First-principles data

LaPd2CuGa2 (Cmmm) / r²SCAN / shear modulus G 42.0 GPa / Young's modulus (Y) 113 GPa / Poisson ratio (ν) 0.34 / density 8.64 g/cm^3 / bulk modulus under hydrostatic loading 114 GPa / universal elastic anisotropy (A_U) 0.24
orthorhombic La2Ni9Si (Cmmm, No. 65) / r²SCAN / NN Ni–Si separation 2.38 Å / NN Ni–Ni separation 2.40 Å / NN La–Ni separation 2.84 Å
monoclinic CsHfO3Rb (C2/c, No. 15) / r²SCAN / NN Hf–O separation 1.92 Å / NN Rb–O separation 2.76 Å / NN Cs–O separation 3.04 Å
CdI2-type hafnium(IV) sulfide, +1.5% biaxial strain in the (0001) plane / r2SCAN+D3(BJ) (remark: without LO-TO splitting) / top zone-centre optical mode 330 1/cm [experimental value: unstrained HfS2 (P-3m1): highest zone-centre phonon 336 cm⁻¹ (single crystal, Raman scattering)]
tetragonal AlFe4Ir2Si (P-4m2, No. 115) / r²SCAN / CIE L* 82 / color coordinate a* -2 / yellowness (b*) 12 / chroma C* 12
tetragonal Cl4I2K2Te (I4/mmm, No. 139) / PET-OMat-S (machine-learned potential) (remark: without LO-TO splitting) / top zone-centre optical mode 260 1/cm
cubic Cl6TeTl2 (Fm-3m, No. 225) / r2SCAN+rVV10 / formation energy -1.0 eV atom⁻¹
Sr2Rh3PdSb4 (P-4m2) / r²SCAN / Im ε_inter at ħω = 0.5 eV 58 / Im ε_inter at ħω = 0.75 eV 43 / Im ε_inter at ħω = 1 eV 31 / Im ε_inter at ħω = 1.25 eV 23 / Im ε_inter at ħω = 1.5 eV 13 / Im ε_inter at ħω = 2 eV 8.0
ZrNbAl6 (C2/m) / SevenNet-l3i5 (machine-learned potential) / mean atomic volume 17 A^3/atom
monoclinic MnSe4Sn (C2/m, No. 12), 2D sheet, 1 layer / r2SCAN+rVV10 / cleavage energy E_cl 0.3 J m-2
3C-Ag(111)/tetragonal CuAl2(110) / r2SCAN+rVV10 / ideal work of separation (W_sep) 2.39 J m-2 / shortest distance across the interface 2.61 Å / contact potential difference 0.19 eV
tetragonal NaO8PuSeW (I-4, No. 82) / r2SCAN shifted to the HSE06 gap / lowest photon energy with direct absorption coefficient α_dir ≥ 1 μm⁻¹ 2.99 eV / calculated onset energy in excess of the band gap E_g 0.06 eV / lowest photon energy with direct absorption coefficient α_dir ≥ 10 μm⁻¹ 5.15 eV / direct absorption coefficient at 589 nm 0.00 per μm / ideal solar cell efficiency for a 0.5 μm thick absorber with direct absorption only 3.7 %
HfS3 (P21/m) / MS2 / calculated band gap 1.3 eV [experimental value: optical gap 2.8 eV (ZrSe3 type, optical absorption)]
triclinic C11H15BO3 (P-1, No. 2) / r2SCAN+rVV10 / energy above the hull (EAH) 143 meV/atom / cohesive energy per atom 4.86 eV atom⁻¹ / density 1.31 g/cm^3
chalcopyrite lithium selenoindate / r²SCAN / formation energy -1.1 eV atom⁻¹
KIrPtGe2 (I-4m2) / r²SCAN / electric field gradient (EFG) V_zz at potassium nuclei -1.11 ×10²¹ V/m² / η of the EFG at K 0.00 / absolute value of the nuclear quadrupole coupling constant of potassium 1.62 MHz / K NQR frequency ν_NQR (highest line) 0.808 MHz / electric field gradient (EFG) V_zz at germanium nuclei 5.29 ×10²¹ V/m² / η of the EFG at Ge 0.58